formula	symmetry	case	method	remark	result	experiment
Cmcm Ta3N5(001) on R-3 CaSnF6(01-12)	-	-	r²SCAN+rVV10	-	interfacial work of separation 1.04 J/m^2; shortest interatomic distance across the interface 2.05 Å; interface dipole barrier -0.447 eV	-
Ta₂MgN₄(130) surface	Cmcm, no. 63	terminated by N over Mg, from the bulk band edges	HSE06	-	conduction band minimum below the vacuum level 4.0 eV	-
zinc-blende HgSe	F-43m	-	vdW-DF2	-	volume 34 A^3/atom	volume = 28.07 Å³/atom (diffraction)
Mn₇GeN₂	P4/mmm, no. 123	-	r2SCAN	-	optical reflectivity R at 450 nm 43 %; optical reflectivity R at 550 nm 47 %; optical reflectivity R at 633 nm 49 %; optical reflectivity R at 650 nm 50 %	-
AlTi₆P₂	P6̄2m, no. 189	-	r2SCAN	-	Ti-3d N(EF) per eV per Ti atom 0.50; Al-3p N(EF) per eV per Al atom 0.062; P-3p N(EF) per eV per P atom 0.044	-
ZrAuCu4	F-43m	-0.8% biaxial strain in the (111) plane	PBEsol	-	lowest q = 0 optical phonon frequency ν_opt (minus sign if imaginary) 108.0 cm^-1	-
Ca₂GeSiN₄	I4̄, no. 82	-	MACE-MPA-0+D3(BJ) (machine-learned potential)	-	lowest q = 0 optical phonon frequency ν_opt (minus sign if imaginary) 145.7 cm^-1	-
Sc₄Y₅	I4/mmm, no. 139	-	r2SCAN	-	formation energy 0.1 eV atom⁻¹	-
MgHgSe₂	Pmc2₁, no. 26	biaxial ε∥ = +3.6%, (001) plane	vdW-DF3-opt1	-	theoretical band gap Eg 0.4 eV	-
T′-lanthanum copper oxide	-	bromine dopant on an oxygen site (Br_O) (6-fold site), 1 in every 20 substituted	r²SCAN+D3(BJ)-ATM	-	mean density of states in a window of roughly ±0.4 eV centred on EF 0.097 states/eV per atom	-
VZr₆Sb₂	P31m, no. 157	neutral zirconium-site vacancy (v_Zr) (11-fold site), 27 atoms per supercell	r²SCAN+SOC	doubtful: the average over energy may be far from the value at the Fermi level itself, and can even change the other way	mean density of states in a window of roughly ±0.4 eV centred on EF 0.870 states/eV per atom	-
Rh3Pd2PtO6	C2/m	-	MACE-MPA-0 (machine-learned potential)	-	formation energy -0.6 eV atom⁻¹	-
BaPt3Al2	P6/mmm	-	r2SCAN	-	ε2 at 3 eV excluding the intraband (Drude) term 5.3; ε2 at 5 eV excluding the intraband (Drude) term 6.0	-
TaV5S2	Immm	-	r2SCAN	-	Ta-5d N(EF) per eV per Ta atom 0.42; V-3d N(EF) per eV per V atom 0.94; S-3p N(EF) per eV per S atom 0.044	-
Fe₂ZnGeN₄	I2₁2₁2₁, no. 24	-	r2SCAN	-	calculated density 5.68 g/cc; ΔE vs. competing phases 21 meV/atom; E_coh 4.45 eV atom⁻¹	-
C24H22N2O4	P-1	at 1.5 GPa	non-SCC DFTB+LJ (tight binding)	-	electron effective mass 2.70 m_0	-
W₂TiTa	Fm3̄m, no. 225	-	HSE06	-	mean density of states in a window of roughly ±0.2 eV centred on EF 0.914 states/eV per atom; average Fermi velocity 6.868 10⁵ m/s	-
Al₄Ni₅Sc(110) surface	P4/mmm, no. 123	6.1-Å-thick slab	LDA (VWN)	-	mean density of states in a window of roughly ±0.2 eV centred on EF 0.603 states/eV per atom	-
SnHgAg₂Se₃S	Cm, no. 8	-	r²SCAN+rVV10	has imaginary modes; may be too low, without LO-TO splitting	phonon cut-off frequency ν_max 329 cm^-1	-
lanthanum sesquioxide (La₂O₃)	R3̄, no. 148	-	r2SCAN	-	average Bader volume of La 20.5 Å³; average Bader volume of O 17.8 Å³	-
Ti₂NiS₄	Fd3̄m, no. 227	-	r2SCAN	-	nickel electric field gradient (Vzz) 0.00 ×10²¹ V/m²; titanium electric field gradient (Vzz) 1.29 ×10²¹ V/m²; η of the EFG at Ti 0.00; magnitude of CQ(Ti) 7.68 MHz; max. NQR freq. (Ti) 1.65 MHz; sulfur electric field gradient (Vzz) 1.68 ×10²¹ V/m²	-
Mn₂NbV₃P₆O₂₄	P1, no. 1	-	HSE06	-	largest sphere-integrated Mn moment magnitude 4.34 Bohr magnetons; largest sphere-integrated V moment magnitude 1.53 Bohr magnetons	-
selenium(VI) fluoride (SeF₆)	Im3̄m, no. 229	P = 8 GPa	LDA	-	lowest q = 0 optical phonon frequency ν_opt (minus sign if imaginary) -120.6 cm^-1	-
LaYAl3	Cmcm	-	r2SCAN	-	La-5d N(EF) per eV per La atom 0.82; La-4f N(EF) per eV per La atom 0.050; Y-4d N(EF) per eV per Y atom 0.89; Al-3p N(EF) per eV per Al atom 0.26	-
AuLaSrSe₂S	Cmcm, no. 63	-	r²SCAN+rVV10	-	mh* along a 0.54 m_0; m*h,b 1.1 m_0; hole effective mass along the c axis 1.4 m_0	-
BaAlH4I	C2/m	-	r2SCAN	-	per-atom electron population of the occupied I(5p) states 5.7; mean energy of the filled iodine 5p states measured from the valence band edge -0.85 eV	-
Cs₅GeP₃	Pnma, no. 62	-	r²SCAN+rVV10	-	distance to the convex hull 0.0 meV/atom; E_coh 2.60 eV atom⁻¹; calculated density 4.22 g/cc	-
ZrPb₂O₂Se₂	I4/mmm, no. 139	-	r2SCAN	-	volume 21 A^3/atom	-
InTeS	P2₁/c, no. 14	holes	HSE06 with spin–orbit coupling	-	peak relaxation-time-normalized power factor at 300 K 35 ×10¹⁰ W/(m K² s); peak relaxation-time-normalized power factor at 600 K 65 ×10¹⁰ W/(m K² s); peak relaxation-time-normalized power factor at 900 K 82 ×10¹⁰ W/(m K² s)	-
MnTl₂K₂O₆	C2/m, no. 12	-	r2SCAN	-	volume 15 A^3/atom	-
ZnCuAgSiTe₄	I4̄, no. 82	magnesium dopant on a copper site (Mg_Cu)	r²SCAN+rVV10 with HSE06 band edges	further charges may be stable	(0/+1) defect level above the top of the valence band 0.97 eV; (0/+1) defect level below the bottom of the conduction band 0.01 eV	-
NiMgO₂(001) surface	I4₁/amd, no. 141	terminated by NiMgO2 over NiMgO2	r²SCAN+U	-	surface energy per unit area 1.1 J/m^2	-